First-principles data

RbAuF6 (R-3), (0001) biaxial strain, ε = +0.5%; r2SCAN; average volume per atom: 16 Å^3/atom
A-site-ordered perovskite YCu3Fe4O12; r2SCAN; average volume per atom: 10 Å^3/atom; vs experiment: volume = 9.76 Å³/atom (300 K, diffraction)
FeCo2Ni2Pt (Cm); PBEsol; average volume per atom: 11 Å^3/atom
La3Pd8Sb4 (Fm-3m); r2SCAN; average volume per atom: 21 Å^3/atom
Rb2Bi2O5 (P1); r2SCAN; average volume per atom: 21 Å^3/atom
Tl2PtBr2Cl2 (Pmm2); r2SCAN+rVV10; average volume per atom: 31 Å^3/atom
V5W4 (P-3m1); PET-MAD-S 1.6 (machine-learned potential); average volume per atom: 15 Å^3/atom
ordered HgSe0.25Te0.75 (P3m1); r2SCAN; average volume per atom: 34 Å^3/atom
YRh2PtB (P4/mmm); r2SCAN; average volume per atom: 15 Å^3/atom
GaAl3N4 (C2/m), at 8 GPa; PET-OMat-S (machine-learned potential); average volume per atom: 8 Å^3/atom
3R-indium monoselenide; HSE06; average volume per atom: 32 Å^3/atom
Cs2NaVH6 (P-3m1); r2SCAN; average volume per atom: 20 Å^3/atom
SrAu2SnSe4 (I222), P = 4 GPa; r2SCAN; average volume per atom: 26 Å^3/atom
V2Cr3 (I4/mmm); HSE06; average volume per atom: 12 Å^3/atom
ordered Sn0.25Ge0.25Si0.5O2 (Pm); MACE-MPA-0 (machine-learned potential); average volume per atom: 10 Å^3/atom
CaPt3P2F2 (P6_3/mmc); r2SCAN; average volume per atom: 19 Å^3/atom
BeZn5Te6 (P3m1); PET-OMat-S (machine-learned potential); average volume per atom: 28 Å^3/atom
MgZn3Se3Te (P3m1); r2SCAN; average volume per atom: 25 Å^3/atom
Ru7IrO16 (Immm); r2SCAN; average volume per atom: 10 Å^3/atom
dicobalt carbide (Pnnm), ε_[100] = +1.2%, uniaxial; MACE-MPA-0 (machine-learned potential); average volume per atom: 9 Å^3/atom; vs experiment: unstrained Co2C (Pnnm): volume = 9.38 Å³/atom (diffraction)
H2HgF4 (C2/m), P = 6 GPa; r2SCAN+D3(BJ); average volume per atom: 10 Å^3/atom
Sr2YSnN3 (P2_1/m); r2SCAN; average volume per atom: 19 Å^3/atom
TiNiPtCu (Pmmm), P = 6 GPa; HSE12s; average volume per atom: 13 Å^3/atom
LaTaN2O (P2_1/m); r2SCAN+D3(BJ)-ATM; average volume per atom: 17 Å^3/atom